fergusonite LaNbO4 [C2/c]
functional: HSE06@PBE
theoretical largest gap near EF: 6.213 eV
theoretical highest occupied to lowest unoccupied eigenvalue gap: 6.213 eV
measured: band gap = 4.35 eV (monoclinic fergusonite, powder, UV-vis diffuse reflectance)